DFT results

With PBEsol + SOC, we obtain for Hf2GaC [P63/mmc] an electron-phonon coupling parameter λ_ep of 0.25, a percentage of the electron-phonon coupling constant λ from the three lowest branches of 33 %, a superconducting T_c of 0.00 K, an anisotropic superconducting transition temperature of 0.00 K, an electronic heat capacity coefficient renormalised by electron-phonon coupling of 3.2 mJ/(K² mol of formula units) and a total density of states at E_F (spin up + spin down) of 0.27 per eV per atom.
Calculations on TlBi2 [P6/mmm] with PBEsol + SOC yield an electron-phonon coupling parameter λ_ep of 1.56, a percentage of the electron-phonon coupling constant λ from the three lowest branches of 54 %, a superconducting T_c of 5.5 K, an anisotropic superconducting transition temperature of 5.6 K, a critical temperature T_c estimated with McMillan's equation of 5.1 K and an Allen–Dynes T_c of 5.7 K. Experiment gives it an electron–phonon coupling constant of 1.63 (tunnelling) and a superconducting temperature of 6.2 K (by resistivity, magnetisation and heat capacity, on a polycrystal).